Q: What does DD-RSH-CAM give for a neutral K vacancy (V_K) (8-fold site) in tetrapotassium cadmium hexachloride (K4CdCl6) in R-3c, rhombohedral (44-atom cell) (remark: doubtful: the k-mesh, or the interpolation on it, may be too coarse)?
A: The calculated largest eigenvalue gap in the neighborhood of the Fermi level is 6.434 eV and the calculated energy gap between occupied and unoccupied states is 1.129 eV.

Q: What does r2SCAN+D3(BJ) give for a neutral B vacancy (V_B) in Ag2SbBS4 in Pmn21, orthorhombic (32-atom cell)?
A: The calculated largest eigenvalue gap in the neighborhood of the Fermi level is 1.514 eV and the calculated energy gap between occupied and unoccupied states is 0.000 eV.

Q: What does HLE17 give for a neutral O vacancy (V_O) (site 6 of 8) in ordered Hf0.5Zr0.5GeO4 in Pm, monoclinic (24-atom cell)?
A: The calculated largest eigenvalue gap in the neighborhood of the Fermi level is 2.223 eV and the calculated energy gap between occupied and unoccupied states is 2.223 eV.

Task: estimate the GW (G0W0 from PBEsol) result for a neutral Cd-on-Zn antisite defect (Cd_Zn) in ordered Mg0.5Cd0.25Zn0.25O in Cm, monoclinic (32-atom cell).
Answer: calculated largest eigenvalue gap in the neighborhood of the Fermi level 2.341 eV and calculated energy gap between occupied and unoccupied states 2.341 eV

Q: What does LC-ωPBE give for a neutral F vacancy (V_F) (next to 2 Bi, 8 F, 1 Hg and 1 Na) in NaHgBiF6 in P3, trigonal (27-atom cell) (remark: doubtful)?
A: The calculated largest eigenvalue gap in the neighborhood of the Fermi level is 6.529 eV.

Task: estimate the r2SCAN result for a W-on-Nb substitution (W_Nb) in ordered LiTa0.5Nb0.5O3 in P4mm, tetragonal (1 in 4).
Answer: calculated largest eigenvalue gap in the neighborhood of the Fermi level 2.320 eV and calculated energy gap between occupied and unoccupied states 0.000 eV

Task: estimate the HSE06 result for GaAl4NAs4 in Cm.
Answer: calculated largest eigenvalue gap in the neighborhood of the Fermi level 1.246 eV and calculated energy gap between occupied and unoccupied states 1.246 eV

Q: What does LDA give for an In-on-Y substitution (In_Y) in strontium yttrate (SrY2O4) in Fd-3m, cubic (1 in 8)?
A: The calculated largest eigenvalue gap in the neighborhood of the Fermi level is 3.090 eV and the calculated energy gap between occupied and unoccupied states is 3.090 eV.
In the lab, undoped SrY2O4 (Pnma) shows a band gap of 6.1 eV (vacuum-ultraviolet reflectance).

Q: What does PBEsol+U give for Ta2VO6 in P42/mnm, tetragonal (remark: not the ground state)?
A: The calculated largest eigenvalue gap in the neighborhood of the Fermi level is 0.594 eV and the calculated energy gap between occupied and unoccupied states is 0.594 eV.

Q: What does PBEsol give for a neutral H vacancy (V_H) in KBaCoH6 in F-43m, cubic (36-atom cell)?
A: The calculated largest eigenvalue gap in the neighborhood of the Fermi level is 0.844 eV and the calculated energy gap between occupied and unoccupied states is 0.844 eV.

Q: What does r2SCAN+D3(BJ) give for a Bi-on-Sn substitution (Bi_Sn) in Hf2ZrSnSe8 in P3m1, trigonal (1 in 4)?
A: The calculated largest eigenvalue gap in the neighborhood of the Fermi level is 0.241 eV.

Task: estimate the r2SCANh result for a Nb-on-Bi substitution (Nb_Bi) in SrBi2O6 in P-31m, trigonal (25% Nb).
Answer: calculated largest eigenvalue gap in the neighborhood of the Fermi level 2.647 eV and calculated energy gap between occupied and unoccupied states 2.647 eV
Experiment gives undoped SrBi2O6 (P-31m) an optical gap of 2.0 eV (diffuse reflectance).

Task: estimate the evGW@r2SCAN result for In3AlO6 in P-6m2.
Answer: calculated largest eigenvalue gap in the neighborhood of the Fermi level 3.188 eV and calculated energy gap between occupied and unoccupied states 3.188 eV

Task: estimate the PBEsol+D3 result for a Sn-on-Ga substitution (Sn_Ga) (site 6 of 6) in Ga6AlP4As3 in Imm2, orthorhombic (1 in 12).
Answer: calculated largest eigenvalue gap in the neighborhood of the Fermi level 0.845 eV and calculated energy gap between occupied and unoccupied states 0.000 eV

Q: What does HSE06 give for N substituting for O (site 4 of 4) in Cu3Nb2O8 in P-1 (1 in 16) (remark: not the ground state; doubtful)?
A: The calculated largest eigenvalue gap in the neighborhood of the Fermi level is 1.544 eV.
When Cu3Nb2O8 (P-1) is measured, the band gap is 2.5 eV (film, 145 nm, 295 K, UV-vis absorption edge).

Task: estimate the HSE06+D3(BJ) result for an I-on-S substitution (I_S) in ordered InSe0.5S0.5 in P2/m, monoclinic (1 in 8) (remark: doubtful: the cell isn't fully relaxed).
Answer: calculated largest eigenvalue gap in the neighborhood of the Fermi level 0.549 eV and calculated energy gap between occupied and unoccupied states 0.000 eV

Q: What does SCAN+rVV10 give for AgTeO3 in P21/m, monoclinic?
A: The calculated largest eigenvalue gap in the neighborhood of the Fermi level is 1.604 eV and the calculated energy gap between occupied and unoccupied states is 1.604 eV.

Q: What does HISS give for delafossite silver aluminium oxide in R-3m, rhombohedral?
A: The calculated largest eigenvalue gap in the neighborhood of the Fermi level is 3.677 eV and the calculated energy gap between occupied and unoccupied states is 3.677 eV.
In experiments on AgAlO2 (R-3m), the band gap is 3.2 eV (3-layer polytype, powder, diffuse reflectance).

Q: What does vdW-DF2 give for As substituting for S (site 3 of 3) in La3CuSiS7 in P63 (1 in 28)?
A: The calculated largest eigenvalue gap in the neighborhood of the Fermi level is 1.195 eV and the calculated energy gap between occupied and unoccupied states is 0.231 eV.

Task: estimate the r2SCAN+rVV10 result for a neutral P vacancy (V_P) (site 3 of 7) in InGa2Al4P7 in Imm2, orthorhombic (28-atom cell).
Answer: calculated largest eigenvalue gap in the neighborhood of the Fermi level 0.905 eV and calculated energy gap between occupied and unoccupied states 0.000 eV

Q: What does LDA give for Tl substituting for In in ZrAuIn in F-43m (1 in 8)?
A: The calculated largest eigenvalue gap in the neighborhood of the Fermi level is 0.459 eV and the calculated energy gap between occupied and unoccupied states is 0.459 eV.

Task: estimate the HSE06 result for inverse spinel nickel gallium oxide in Imma, orthorhombic (remark: not the ground state).
Answer: calculated largest eigenvalue gap in the neighborhood of the Fermi level 3.088 eV, calculated energy gap between occupied and unoccupied states 3.088 eV and largest single-site spin moment (m_max) 1.729 μB
Experiment gives NiGa2O4 (alloy, Fd-3m) a band gap of 3.8 eV (film, spectroscopic ellipsometry).

Task: estimate the HSE06 result for a neutral H interstitial defect (H_i) in YCuS2 in P21/c, monoclinic (32-atom cell).
Answer: calculated largest eigenvalue gap in the neighborhood of the Fermi level 1.274 eV, calculated energy gap between occupied and unoccupied states 0.940 eV, total magnetic moment per cell 1 μB and largest single-site spin moment (m_max) 0.207 μB

Task: estimate the r2SCAN+D3(BJ) result for wurtzite-derived β-copper(I) gallium oxide.
Answer: calculated largest eigenvalue gap in the neighborhood of the Fermi level 0.280 eV and calculated energy gap between occupied and unoccupied states 0.280 eV
In the lab, it shows a band gap of 1.47 eV (powder, diffuse reflectance absorption edge).

Task: estimate the r2SCAN result for Mg3Cd3SSe5 in Cm.
Answer: calculated largest eigenvalue gap in the neighborhood of the Fermi level 2.087 eV and calculated energy gap between occupied and unoccupied states 2.087 eV

Task: estimate the HSE06 result for a neutral N vacancy (V_N) (site 2 of 3) in In2GaN3 in Cc, monoclinic (36-atom cell).
Answer: calculated largest eigenvalue gap in the neighborhood of the Fermi level 1.980 eV and calculated energy gap between occupied and unoccupied states 0.000 eV

Q: What does optB88-vdW give for SnGe8Si3 in C2, monoclinic?
A: The calculated largest eigenvalue gap in the neighborhood of the Fermi level is 0.230 eV and the calculated energy gap between occupied and unoccupied states is 0.230 eV.

Q: What does CAM-B3LYP give for ZrPtS3Te in P3m1 (remark: doubtful)?
A: The calculated largest eigenvalue gap in the neighborhood of the Fermi level is 3.031 eV and the calculated energy gap between occupied and unoccupied states is 3.031 eV.

Q: What does PBE0 give for a neutral Cs vacancy (V_Cs) (9-fold site) in Cs3SnPSe7 in P-1, triclinic (24-atom cell)?
A: The calculated largest eigenvalue gap in the neighborhood of the Fermi level is 1.690 eV, the calculated energy gap between occupied and unoccupied states is 1.276 eV, the total magnetic moment per cell is 1 μB and the largest single-site spin moment (m_max) is 0.380 μB.
As measured, undoped Cs3SnPSe7 (triclinic, P-1) has a band gap of 2.09 eV.

Task: estimate the PBEsol result for P substituting for Ni in NiTa2O6 in P42/mnm (1 in 4).
Answer: calculated largest eigenvalue gap in the neighborhood of the Fermi level 0.484 eV and calculated energy gap between occupied and unoccupied states 0.000 eV

Task: estimate the PBEsol result for Ni substituting for Zn in ZnWO4 in P2/c (1 in 4).
Answer: calculated largest eigenvalue gap in the neighborhood of the Fermi level 1.238 eV and calculated energy gap between occupied and unoccupied states 1.238 eV

Task: estimate the GW (G0W0 from r2SCAN) result for a Se-on-Te substitution (Se_Te) (site 2 of 2) in Cd5ZnS4Te2 in P3m1, trigonal (1 in 8).
Answer: calculated largest eigenvalue gap in the neighborhood of the Fermi level 0.697 eV and calculated energy gap between occupied and unoccupied states 0.697 eV